Calculated properties

monoclinic ordered Ge0.4375Si0.5625 (Pm, no. 6); r2SCAN meta-GGA; mean atoms-in-molecules (AIM) basin volume for Ge: 22.8 Å^3; mean atoms-in-molecules (AIM) basin volume for Si: 19.9 Å^3
wurtzite InAs (P63mc, no. 186), under biaxial strain of -1.5% in the (0001) plane; DFT (PBEsol); softest optical mode frequency at q = 0 (negative if unstable): 38.01 cm⁻¹; isotropic average of the lattice thermal conductivity tensor at 300 K: 19.96 W/m-K; lattice thermal conductivity perpendicular to the c axis at 300 K: 18.83 W/m-K; c-axis lattice thermal conductivity at 300 K: 22.22 W/m-K; directionally averaged lattice thermal conductivity at 300 K without isotope scattering: 19.99 W/m-K [measured: InAs (P63mc): thermal conductivity = 14 W/(m K) (nanostructure, 70 nm, along c, 295 K, 3-omega on suspended single nanowires)]
monoclinic WBaF7 (P21/m, no. 11); r2SCAN+U; first-neighbor distance r(W–F): 1.92 angstrom; first-neighbor distance r(Ba–F): 2.64 angstrom
hexagonal Ca3Sr3As4P2 (P-62m, no. 189); r2SCAN+rVV10; mean atoms-in-molecules (AIM) basin volume for Sr: 20.0 Å^3; mean atoms-in-molecules (AIM) basin volume for Ca: 15.3 Å^3; mean atoms-in-molecules (AIM) basin volume for As: 38.0 Å^3; mean atoms-in-molecules (AIM) basin volume for P: 36.3 Å^3
rhombohedral ordered MgTe0.5Se0.5 (R3m, no. 160); HSE06 hybrid DFT; calculated E_gap: 2.63 eV
monoclinic LuCd4O10B3 (Cm, no. 8); BLYP; calculated minimum direct band gap: 1.97 eV
monoclinic In2Na2SiS6 (Cc, no. 9); r2SCAN meta-GGA; mean atoms-in-molecules (AIM) basin volume for Na: 10.4 Å^3; mean atoms-in-molecules (AIM) basin volume for In: 18.3 Å^3; mean atoms-in-molecules (AIM) basin volume for Si: 5.6 Å^3; mean atoms-in-molecules (AIM) basin volume for S: 35.4 Å^3
triclinic Nd2CoS2O14Te2 (P-1, no. 2); r2SCAN+U and HSE06; highest infrared-active longitudinal optical mode frequency: 1228 cm⁻¹
rhombohedral ZnHgSeS (R3m, no. 160); HSE06 + SOC; thermopower S (undoped, T = 900 K): -455 μV/K
tetragonal ZnHf4 (I4/mmm, no. 139); r2SCAN meta-GGA; interband ε2 at 3 eV: 15; interband ε2 at 5 eV: 8.9
Mg5Pt2Ag (Pbam); r2SCAN meta-GGA; energy width ΔE of the hyperbolic window: 0.00 eV; absorptive part ε2 of the interband dielectric function averaged from 800 to 2500 nm: 59
non-crystalline O-Al (40 at.% Al, balance O), Se at the Al position (SeAl), avg. over sites; HSE06 hybrid DFT (remark: this method failed its lab check; a learned potential made the glass; only 3 of 6 sites gave a value); Anderson effective correlation energy U for the +2 charge state: -0.23 eV; Anderson effective correlation energy U for the +1 charge state: 2.61 eV
CuGeSiP3 (P1), Cm order with 71% unlike pairs; r2SCAN meta-GGA; a-axis lattice constant: 3.727 angstrom; b-axis length: 5.318 angstrom; lattice parameter c: 6.449 angstrom; mass per unit volume: 3.863 g/cm^3; average nearest-neighbor distance: 2.247 angstrom
cubic Mg2Sc6O (Fm-3m, no. 225); DFT (PBEsol); K0: 66 GPa
tetragonal Pt10GaTiP2 (I4/mmm, no. 139); PET-MAD-S 1.6 (machine-learned potential); softest optical mode frequency at q = 0 (negative if unstable): 47.48 cm⁻¹
rock-salt NbN(100)/Ga2AsP(100) [zincblende (110)] junction; r2SCAN+rVV10 (remark: this method failed a lab check: work of separation); work of separation: 1.25 J m-2
orthorhombic ordered Sr0.25Ca0.75S (Cmmm, no. 65); r2SCAN meta-GGA; RMS atomic displacement (Sr, a axis, 298 K): 0.086 angstrom; b-axis RMS displacement of Sr at 298 K: 0.085 angstrom; rms vibrational amplitude of strontium in the c direction at 298 K: 0.084 angstrom; RMS atomic displacement (Ca, a axis, 298 K): 0.091 angstrom; b-axis RMS displacement of Ca at 298 K: 0.091 angstrom; rms vibrational amplitude of calcium in the c direction at 298 K: 0.092 angstrom
tetragonal Ni2LaP2 (P4/nmm, no. 129); r2SCAN meta-GGA; mean atoms-in-molecules (AIM) basin volume for La: 19.1 Å^3; mean atoms-in-molecules (AIM) basin volume for Ni: 12.0 Å^3; mean atoms-in-molecules (AIM) basin volume for P: 17.0 Å^3
monoclinic CaSb2O4 (C2/m, no. 12), (100)-oriented surface, Sb-terminated, with SbO2 beneath; r2SCAN+rVV10; energy per unit area to cleave the crystal: 20.4 meV/Å^2; average surface stress (fxx + fyy)/2 (positive in tension): -0.1 N/m
orthorhombic Al8CdMgSr2 (Immm, no. 71); BEEF-vdW; mean density of states in a window of roughly ±0.4 eV centred on EF: 0.476 states/eV per atom; SrMgAl4–SrCdAl4 mixing energy (P6/mmm endmembers as reference): 0.203 meV atom⁻¹
orthorhombic AlGa2InP4 (Amm2, no. 38); PET-OMat-S (machine-learned potential); cell volume per atom: 22.2 Å3/atom
LaMg2Sb2 (P-3m1); r2SCAN meta-GGA; SC gap: 0.051 meV; λL: 74 nm; coherence length: 1500 nm; electronic specific heat coefficient γ including electron-phonon enhancement: 6.7 mJ/(K² mol of formula units); Fermi-level density of states g(EF) summed over spin: 0.40 per eV per atom; Drude plasma energy: 3.2 eV
cubic SrVO3 (Pm-3m); r2SCAN meta-GGA; K0: 198 GPa
triclinic C8H8Cl2CuNO2 (P-1, no. 2); r2SCAN+rVV10 shifted to the HSE06 gap; photon energy at which the direct absorption coefficient reaches 1 μm⁻¹: 3.00 eV; calculated absorption onset relative to the band gap: 0.26 eV; photon energy at which the direct absorption coefficient reaches 10 μm⁻¹: 3.18 eV; linear absorption coefficient (direct transitions, 589 nm): 0.00 per μm; ideal solar cell efficiency for a 0.5 μm thick absorber with direct absorption only: 5.9 %